A15 V₃Sn by revPBE+D3 -> lattice constant a 4.861 Å; vs experiment: a = 4.931 Å (diffraction)
C15 ScNi₂ by PBE0 -> lattice constant a 6.853 Å; vs experiment: a = 6.926 Å (C15 Cu2Mg type)
AuRhO₂ in No. 194 by r²SCAN -> lattice constant a 3.099 Å, density 10.81 g/cm³, average nearest-neighbor distance 2.053 Å
CuAuSn in No. 139 by r²SCAN -> lattice constant a 4.119 Å, lattice constant c 12.81 Å, density 11.59 g/cm³, average nearest-neighbor distance 2.687 Å
stibnite Sb₂S₃ in No. 62 by r2SCAN+rVV10 -> lattice constant a 11.479 Å, unit cell dimension b 3.842 Å, lattice constant c 11.214 Å; vs experiment: a = 11.305, b = 3.836, c = 11.223 Å (225 K, diffraction, on the paper's own axes)
KFeO₆I in No. 149, at 5 gigapascals by r²SCAN -> lattice constant a 4.972 Å, lattice constant c 5.611 Å, density 4.394 g/cm³, average nearest-neighbor distance 1.951 Å, average distance from the K site to its 6 nearest neighbors 2.592 Å
Mg₂Zn₄Se₅Te in No. 8, ε_biax = +2% in the (100) plane by HSE06 -> lattice constant a 21.32 Å, unit cell dimension b 4.228 Å, lattice constant c 7.310 Å, density 4.464 g/cm³, average nearest-neighbor distance 2.523 Å, shortest center-to-vertex distance in the Mg coordination polyhedron 2.555 Å
RuNiSi, (001) film, thickness: approx. 10 Å, indexing: ordered cell by GGA-PBEsol -> lattice constant a 3.712 Å, unit cell dimension b 5.460 Å, average nearest-neighbor distance 2.318 Å, separation of the outermost nuclei along the surface normal 9.395 Å
C₃H₅AuClN in No. 11, at 1 gigapascals by r2SCAN+D3(BJ) -> lattice constant a 4.167 Å, unit cell dimension b 6.035 Å, lattice constant c 9.875 Å, density 3.867 g/cm³, average nearest-neighbor distance 1.284 Å, shortest center-to-vertex distance in the H coordination polyhedron 1.087 Å; vs experiment: C3H5AuClN (P21/m): a = 4.463, b = 6.301, c = 10.063 Å (single crystal, 203 K, single-crystal X-ray diffraction, on the paper's own axes)
C6H8N10O10 in P-1 by HSE06+D3 -> lattice constant a 6.681 Å, unit cell dimension b 6.754 Å, lattice constant c 8.196 Å, density 1.841 g/cm³, average nearest-neighbor distance 1.202 Å, shortest center-to-vertex distance in the H coordination polyhedron 1.021 Å; vs experiment: a = 6.713, b = 6.77, c = 8.138 Å (173 K, X-ray diffraction, on the paper's own axes)
Ta₂IrAl₃ in No. 194 by r²SCAN -> lattice constant a 5.131 Å, lattice constant c 8.034 Å, density 11.52 g/cm³, average nearest-neighbor distance 2.631 Å, shortest center-to-vertex distance in the Ta coordination polyhedron 2.870 Å, maximum distance from Ta to its first-shell neighbors 3.176 Å
SbGaSeTe₂ in No. 160, at 1 gigapascals by r2SCAN+D3(BJ) -> lattice constant a 4.034 Å, lattice constant c 29.01 Å, density 6.407 g/cm³, average nearest-neighbor distance 2.823 Å, shortest center-to-vertex distance in the Sb coordination polyhedron 2.932 Å, maximum distance from Sb to its first-shell neighbors 2.960 Å